Simulation summary

When a (111)-oriented surface of antiperovskite Ti$_3$InC is calculated with r2SCAN, the surface energy γ is 2.4 J m⁻².
When Ti8PtCu3 (P4/mmm) is calculated with r2SCAN, the Drude plasma energy ħΩ_p is 2.77 eV, the square root of the mean-square Fermi velocity is 3.31 ×10⁵ m/s, the ρλ is 23.1 ×10⁻¹⁶ Ω m², the smallest intraband plasma frequency is 1.81 eV, the largest intraband plasma frequency is 3.15 eV and the ρλ product along the best axis is 17.8 ×10⁻¹⁶ Ω m².
We ran r2SCAN on ScGa$_3$ (P6$_3$/mmc) and found that its mean imaginary part of the interband dielectric function from 800 to 2500 nm is 49.
We ran r2SCAN on La$_2$Pd$_3$Si$_2$ (C2/m) and found that its electronic density of states at the Fermi level N(E$_F$) is 0.51 per eV per atom.
When Pb2LaNbO6 (C2/m) is calculated with evGW+BSE, the refractive index at 589 nm including excitonic effects is 2.660.
We ran r2SCAN on Zn$_2$P$_4$O$_{12}$·8H$_2$O (P$\bar{1}$) and found that its O 2p electron count per atom (filled states) is 5.1 and its VBM-referenced center of mass of the occupied O 2p partial DOS is -3.14 eV.
When B4CuLi6O10 (P-1) is calculated with r2SCAN, the E$_{hull}$ is 13 meV/atom, the atomisation energy per atom is 5.50 eV/atom and the density is 2.60 g/cm^3.
When trigonal magnesium antimonide (10$\bar{1}$1)/cubic SiC$_2$N$_4$(111) is calculated with r2SCAN+rVV10, the shortest distance across the interface is 2.08 angstrom.
When Mo3Zn2N (P4132) is calculated with r2SCAN, the root-mean-square displacement of Mo along one axis at 0 K is 0.035 angstrom, the root-mean-square displacement of Zn along one axis at 0 K is 0.040 angstrom and the root-mean-square displacement of N along one axis at 0 K is 0.052 angstrom.
When KIn4(PF6)4Br (I4) is calculated with r2SCAN, the enthalpy of formation is -2.6 eV/atom.
We ran r2SCAN on Hf4Au2CN (P-3m1) and found that its enthalpy of formation is -1.0 eV/atom.
We ran r2SCAN on calcium ferrite-type CaAl2O4 (Pnma) and found that its theoretical direct band gap is 5.441 eV.
We ran r2SCAN with HSE06 band edges on N$_{Al}$ in ordered Sc$_{0.5}$Al$_{0.5}$N (Pmc2$_1$) and found that its full width at half maximum of the emission band at 300 K for hole capture at charge -1 is 0.68 eV.
We ran r2SCAN+DMFT at 600 K with a fixed double counting, paramagnetic on LuFe$_2$Si$_2$ (I4/mmm) (double counting: fixed, kelvin: 600) and found that its DMFT spectral gap in the paramagnetic state is 0.0 eV.
When Zr$_4$ZnO$_2$ (Cmcm) is calculated with r2SCAN, the electronic density of states at the Fermi level N(E$_F$) is 0.40 per eV per atom.
When WMoTe4 (Cmm2) is calculated with HSE06+SOC, the S$_{undoped}$(600 K) with DOS scattering is 53 μV/K and the S$_{undoped}$(900 K) with DOS scattering is 118 μV/K.
When Sc12Co5Bi (Immm) is calculated with r2SCAN, the d$_{NN}$(Co–Co) is 2.14 angstrom, the d$_{NN}$(Sc–Co) is 2.48 angstrom and the d$_{NN}$(Sc–Bi) is 3.15 angstrom.
When NaYb(CO$_3$)F$_2$ (Pnma) is calculated with r2SCAN, the mean atomic volume is 12 Å^3/atom. In the lab, it shows a volume of 12.27 Å³/atom (298 K, diffraction).
We ran r2SCAN on a (100)-oriented surface of Ag$_2$PbMgS$_4$ (I$\bar{4}$) and found that its surface ionization potential (IP) is 5.5 eV.
When Li$_6$MgH$_8$ (Fm$\bar{3}$m) is calculated with r2SCAN, the density of states effective mass for electrons is 1.6 m0, the CB effective density of states at 300 K is 5.3e+19 per cm³, the energy of the next conduction band above the lowest one is 0.00 eV, the hole effective mass m$_p$* is 1.0 m0, the valence-band density-of-states effective mass is 2.6 m0 and the effective density of states at the valence band edge at 300 K is 1.1e+20 per cm³.
When mobile holes (h⁺) in InPO$_4$·H$_2$O (P$\bar{1}$) is calculated with HSE06+SOC (remark: The holes are so heavy that they may hop rather than move in bands, which the calculation assumes), the thermopower S with 1e+18 carriers/cm³ at 600 K is 796 μV/K, the thermopower S with 1e+19 carriers/cm³ at 600 K is 597 μV/K, the thermopower S with 1e+20 carriers/cm³ at 600 K is 399 μV/K and the thermopower S with 1e+21 carriers/cm³ at 600 K is 202 μV/K.
When Pm-3m ScPd3(100) on P213 CoSi(100) is calculated with r2SCAN+rVV10, the ideal work of separation is 3.40 J m⁻², the shortest distance across the interface is 2.26 angstrom and the contact potential difference Φ(film) − Φ(substrate) is 0.159 eV.
We ran HSE06+SOC on mobile holes (h⁺) in CaAg$_2$PdF$_6$ (C2/m) (remark: The holes are so heavy that they may hop rather than move in bands, which the calculation assumes) and found that its largest ratio of power factor to scattering time at 300 K is 12 ×10¹⁰ W/(m K² s), its largest ratio of power factor to scattering time at 600 K is 16 ×10¹⁰ W/(m K² s) and its largest ratio of power factor to scattering time at 900 K is 16 ×10¹⁰ W/(m K² s).
When a 2D slab of SiSSe (P2$_1$/c) (N = 2 layers) is calculated with HSE06+D3, the cleaving energy is 0.2 J m⁻².